First-principles data

Formula	Space group	Case	Functional	Result	measured
LiZn3	P6_3/mmc	-	DFT-PBE	mean linear expansion coefficient α at 300 K 29.28 ppm/K; Grüneisen parameter at 300 K 1.877; isobaric heat capacity at 300 K 97.84 J/(mol K); S_298.15 138.44 J/(mol K)	-
SrMo2N2	R-3m	element: Mo	a learned potential, harmonic, on a structure that the potential relaxed and DFT didn't	MLIP ratio of the top to the bottom of the first phonon gap (1 if gapless) 1.72; E_ZP (ML potential) 53.9 meV/atom; vibrational contribution to the entropy at T = 298 K (ML potential) 119.0 J/(mol K); MLIP-predicted mean molybdenum phonon frequency 162 cm-1	-
wurtzite CdTe	P63mc	-	DFT-PBEsol	min. optical phonon freq. at Γ (imag. as negative) 27.06 cm-1; mean linear expansion coefficient α at 300 K 4.719 ppm/K; linear thermal expansivity normal to the c-axis at 300 K 4.712 ppm/K; linear thermal expansion coefficient parallel to the c axis at 300 K 4.735 ppm/K; Grüneisen parameter at 300 K 0.496; isobaric heat capacity at 300 K 48.80 J/(mol K)	CdTe (F-43m): linear thermal expansion coefficient = 4.9 10⁻⁶/K (300 K), Grüneisen parameter = 0.52 (high-temperature value, thermal expansion), heat capacity = 50 J/(mol K) (298 K, calorimetry)
copper(I) bromide (CuBr)	P6_3mc	-	DFT-PBEsol	min. optical phonon freq. at Γ (imag. as negative) 37.17 cm-1; mean linear expansion coefficient α at 300 K 10.80 ppm/K; linear thermal expansion coefficient parallel to the c axis at 300 K 9.876 ppm/K; Grüneisen parameter at 300 K 0.955; isobaric heat capacity at 300 K 48.78 J/(mol K); S_298.15 88.00 J/(mol K)	CuBr (F-43m): linear thermal expansion coefficient = 15.4 10⁻⁶/K (300 K), heat capacity = 54.74 J/(mol K) (298.15 K), standard entropy = 22.8 cal/(mol K) (298.1 K); CuBr (zincblende, F-43m): linear thermal expansion coefficient = 19 10⁻⁶/K (298 K)
LiYTe2	R-3m	-	DFT-PBEsol	isobaric heat capacity at 300 K 99.32 J/(mol K); S_298.15 162.00 J/(mol K); long-wavelength index of refraction (isotropic average) 3.024	-
RaZrO3	Pm-3m	-	PBEsol, quasi-harmonic to first order, at constant pressure	heat capacity at constant pressure at 300 K by PBEsol 106.5 J/(mol K)	-
Pd4Sn7Bi	P-43m	-	PBEsol, quasi-harmonic to first order, at constant pressure, with the electrons' part, if any	heat capacity at constant pressure at 300 K by PBEsol 304 J/(mol K)	-
L10 PdAu	P4/mmm	-	PET-OMAD-S (machine-learned potential)	mean linear expansion coefficient α at 300 K 12.41 ppm/K; Grüneisen parameter at 300 K 2.565; isobaric heat capacity at 300 K 49.68 J/(mol K); S_298.15 79.92 J/(mol K)	-
CaCd2P2	C2/m	-	PET-OMAD-S (machine-learned potential)	mean linear expansion coefficient α at 300 K 13.50 ppm/K; Grüneisen parameter at 300 K 1.355; isobaric heat capacity at 300 K 119.00 J/(mol K); S_298.15 176.10 J/(mol K)	-
Dy2Pt4Ga3	Cmce	-	r2SCAN, harmonic, at constant volume	harmonic vibrational heat capacity at 298 K calculated with r2SCAN 216.9 J/(mol K)	-
Cd3HgS4	P-43m	-	DFT-PBEsol	mean linear expansion coefficient α at 300 K 3.509 ppm/K; Grüneisen parameter at 300 K 0.419; isobaric heat capacity at 300 K 186.00 J/(mol K); S_298.15 304.40 J/(mol K)	-
hexagonal molybdenum phosphide (MoP)	-	-	PET-OMAD-S (machine-learned potential)	min. optical phonon freq. at Γ (imag. as negative) 394.6 cm-1; mean linear expansion coefficient α at 300 K 6.391 ppm/K; linear thermal expansivity normal to the c-axis at 300 K 8.659 ppm/K; linear thermal expansion coefficient parallel to the c axis at 300 K 1.854 ppm/K; Grüneisen parameter at 300 K 1.622; isobaric heat capacity at 300 K 42.66 J/(mol K)	-